Computed values

r²SCAN+rVV10 run on SrBiCuSe3 in P21/m finished: elastic modulus c44 = 19.0 GPa, elastic modulus c55 = 20.9 GPa, elastic modulus c66 = 41.9 GPa, elastic modulus c15 = -2.7 GPa, elastic modulus c25 = -1.9 GPa, elastic modulus c35 = -0.2 GPa
PBEsol+D3 run on SiGeS4 in #17 (remark: doubtful: it includes the strain energy of another functional's geometry) finished: ΔE relative to the I-4 configuration = 4.016 meV atom⁻¹
r²SCAN with HSE06 band edges run on Sr2ScGaO5 in Ima2, Ga on Sc's site finished: ZPL (e⁻ capture at q = +1) = 3.89 eV, reorganization energy for electron capture by the q = +1 defect = 1.25 eV, mean phonon energy of the q → q − 1 electron-capture transition with q = +1 = 55 meV, Huang–Rhys factor (lower bound) for electron capture in the +1 charge state = 22.6, classical electron capture barrier for charge state +1 = 1.39 eV, emission peak energy for radiative electron capture in charge state +1 = 2.64 eV
r2SCAN run on Sc3Gd5O12 in #14 (remark: the magnetic order is undecided) finished: total magnetic moment per atom = 0.35 μB/atom
r2SCAN run on YTeO3Br in #62 finished: formation energy per atom = -2.24 eV/atom
r2SCAN run on V2TaB6 in #191 (remark: metallic, and in good metals electrons carry most of the heat) finished: B/G ratio = 1.26, speed of longitudinal sound waves = 8.93 km/s, vt = 5.54 km/s, average sound velocity = 6.11 km/s, TD = 899 K, theoretical minimum κL = 2.7 W m-1 K-1
r2SCAN run on HfY2O5 in #62, at T = 600 K finished: phonon frequency below which 50% of the heat is carried for a grain size of 100 nm = 73 cm^-1, phonon frequency below which 90% of the heat is carried for a grain size of 100 nm = 250 cm^-1
PBEsol+DMFT run on CuCo3Mo3 in #160, pressure: 8 GPa finished: maximum long-time d-shell magnetic moment in the paramagnetic phase = 0.388 μ_B, max. d-shell μ_inst = 1.748 μ_B, quasiparticle mass enhancement = 1.510
r2SCAN run on Sr5ZrTi4O15 in R-3m finished: theoretical band gap Eg = 2.44 eV [measured: SrTi0.8Zr0.2O3 (alloy, Pm-3m): band gap 3.19 eV (nanostructure, UV-visible absorption onset)]
r2SCAN run on SnPd2Sb in #57 finished: cell volume per atom = 20.3 Å3/atom
r2SCAN run on SnZr3B in #63 finished: reflectivity (450 nm) = 45 %, reflectivity (550 nm) = 45 %, reflectivity (633 nm) = 47 %, reflectivity (650 nm) = 47 %
r²SCAN+rVV10 with HSE06 band edges run on Hf2TeS6 in #12, chlorine-for-sulfur substitution (Cl_S), Wyckoff 4i, x = 0.49, y = 0, z = 0.74, growth conditions giving the defect its lowest formation energy finished: formation energy (EF = Eg/2) = 0.38 eV
r2SCAN run on SnCo3Te5 in #10 finished: cell volume per atom = 21.5 Å3/atom
r²SCAN+U run on NiMgO3 in #148 finished: Mg root mean square displacement (1D RMSD) at 298 K = 0.068 Å, Ni root mean square displacement (1D RMSD) at 298 K = 0.050 Å, O root mean square displacement (1D RMSD) at 298 K = 0.066 Å
HSE06+D3 run on BiAs2SbSe2Te4 in Pm finished: mean interatomic distance between bismuth and its 6 nearest neighbouring atoms = 3.045 Å, mean interatomic distance between arsenic and its 6 nearest neighbouring atoms = 2.897 Å
vdW-DF3-opt2 run on Sb2S2Te in R3m, sheet, 2 layers (remark: doubtful) finished: E_vac − E_CBM = 4.34 eV
r2SCAN run on Sn3ZnNi12 in #123, 119Sn Mössbauer parameters finished: average isomer shift relative to CaSnO3 or SnO2 = 1.39 mm/s
r2SCAN run on CdMgRb2F6 in #225, neutral rubidium vacancy (V_Rb), 30-site supercell finished: avg. 1NN radial relaxation around the defect (+ outward, − inward) = 0.071 Å, maximum atomic displacement in the host lattice = 0.110 Å
r²SCAN+D4 run on RbO2Cl in #63, with the lattice vectors of KO2Cl finished: lowest zone-centre optic mode frequency (negative when imaginary) = 40.56 cm^-1, ⟨ε∞⟩ = 2.678, n∞ (orientational average) = 1.637
r2SCAN run on AlInCu2Pt2Hf2 in #115 finished: In 5s electron count per atom (filled states) = 1.1, occupied In 5s band centre relative to EF = -6.86 eV, In 5p electron count per atom (filled states) = 2.6, occupied In 5p band centre relative to EF = -3.58 eV, Al 3p electron count per atom (filled states) = 2.6, occupied Al 3p band centre relative to EF = -3.66 eV
r2SCAN run on CeHSe in #194 finished: magnetic polarization J = 0.20 T
rev-vdW-DF2+U run on Cd2Al2SiGeO8F2 in C2 finished: hole conductivity effective mass (directional harmonic mean) = 3.550 m_0
r2SCAN run on Ir2TiMg in #225 finished: Mg root mean square displacement (1D RMSD) at 298 K = 0.065 Å, Ti root mean square displacement (1D RMSD) at 298 K = 0.058 Å, Ir root mean square displacement (1D RMSD) at 298 K = 0.054 Å
r2SCAN run on PdYSi2 in #62, (100) slab, terminated by a half layer of Pd over Y finished: surface energy = 1.52 J/m2
r²SCAN+rVV10 run on ε-GaSe (0001) with a PtF4 (100) overlayer, lattice match 2 finished: work of interfacial separation = 0.435 J/m2, shortest film–substrate distance = 2.78 Å
PBEsol run on GaCoRe2 in #216, with the lattice vectors of Mn2CoGa finished: lowest zone-centre optic mode frequency (negative when imaginary) = 218.1 cm^-1
r²SCAN+rVV10 run on MnPS4 in #12, at T = 300 K finished: v_median of heat carriers along the axis of largest κ = 3.7 km/s, median τ of heat-carrying phonons along the κ_max direction = 12 ps
HSE06 run on Hg2RbO2 in #2 finished: theoretical band gap Eg = 2.55 eV
r2SCAN run on GaAu6Pd2 in #2 finished: volume-specific absorption cross-section σ_abs/V of a small sphere in H₂O (400–700 nm) = 24 μm²/μm³, volume-specific absorption cross-section σ_abs/V of a small sphere in H₂O (700–1350 nm) = 4.8 μm²/μm³
r2SCAN run on WNF in #88 finished: total magnetic moment per atom = 0.00 μB/atom
r2SCAN run on Cm2O2(SO4) in C2/c finished: valence-band separation Ev1 − Ev2 within the VBM spin channel = 0.13 eV
r²SCAN+rVV10 run on NbAuS2 in #166, spin-paired calculation finished: cell volume per atom = 18.5 Å3/atom